First-principles data

At the r2SCAN meta-GGA level, ClN3Pr6S4 in Pnma, no. 62 shows a formation energy of -2.06 eV/atom.
At the PBE0 level, strontium incorporated on the hafnium sublattice neighboring gallium incorporated on the hafnium sublattice (SrHf–GaHf) in HfO4Zr in Pc, no. 7 (an ordered alloy) (remark: the host may rearrange around Ga_Hf–Sr_Hf(-1)) shows an Eb (energy released on pairing) for (Ga_Hf-Sr_Hf)^- formed from Ga_Hf^- + Sr_Hf^0 of 1.32 eV.
According to r2SCAN+U, BaCuF7Fe in C2, no. 5 has a net magnetization of 0.00 μB/atom.
According to r2SCAN meta-GGA, CaF6Ti in Fm-3m, no. 225 (-1% uniaxial strain along [110]) has an average ε∞ of 2.051 and a long-wavelength refractive index n∞ averaged over polarisation directions of 1.432.
At the r2SCAN+U level, Mo6O17Tl in P-3m1, no. 164 shows a Tl 6s contribution to N(EF) in states per eV per Tl atom of 0.00, a Tl 6p contribution to N(EF) in states per eV per Tl atom of 0.001, a Mo 4d contribution to N(EF) in states per eV per Mo atom of 0.12 and an O 2p contribution to N(EF) in states per eV per O atom of 0.012.
At the r2SCAN+rVV10 with HSE06 band edges level, F-43m InAs(110) on I-42d CuInS2(101) shows a valence band offset Ev(film) − Ev(substrate) of 0.319 eV and a conduction band offset Ec(film) − Ec(substrate) of -0.579 eV.
According to HSE06 hybrid DFT, an indium vacancy (VIn) in glassy In–O (40 at.% In and 60 at.% O) (mean over sites) (remark: this method missed its lab check; a learned potential made the glass; often inside a band) has a vertical transition level (-2 → -3) relative to the valence band maximum of 2.97 eV and a vertical transition level (-2 → -3), depth below the conduction band minimum of -0.85 eV.
At the r2SCAN meta-GGA level, CuGeLa3S7 in P6_3, no. 173 (at 300 K) shows a median mean free path of heat carriers of 55 nm, a κ-weighted median phonon speed of 2.4 km s⁻¹ and a median heat-carrier lifetime of 18 ps.
At the DFT (PBEsol) level, Al4P3As in P-4m2 (-1.6% uniaxial strain along [100]) shows an average volume per atom of 20.9 Å^3/atom.
At the MACE-MPA-0 (machine-learned potential) level, GeNi3RuSi3 in R3, no. 146 (remark: without LO-TO splitting) shows an ω_max(Γ) of 326 1/cm.
At the r2SCAN meta-GGA level, berthierite (FeSb2S4) in Pnma shows a shear modulus μ of 21.6 GPa, a Young's modulus of 53.2 GPa, a ν of 0.23, a crystallographic density Dx of 4.54 g/cm3, a B of 29.5 GPa and a universal anisotropic index of 0.85. Experimentally, it has a density of 4.6 g/cm³ (berthierite) and a bulk modulus of 37.2 GPa (single crystal, 295 K, single-crystal X-ray diffraction to 8 GPa).
At the r2SCAN meta-GGA level, L12 Pt3V (+3% uniaxial strain along [001]) shows an average volume per atom of 15.0 Å^3/atom. When unstrained Pt3V (Pm-3m) is measured, the volume is 14.49 Å³/atom (diffraction).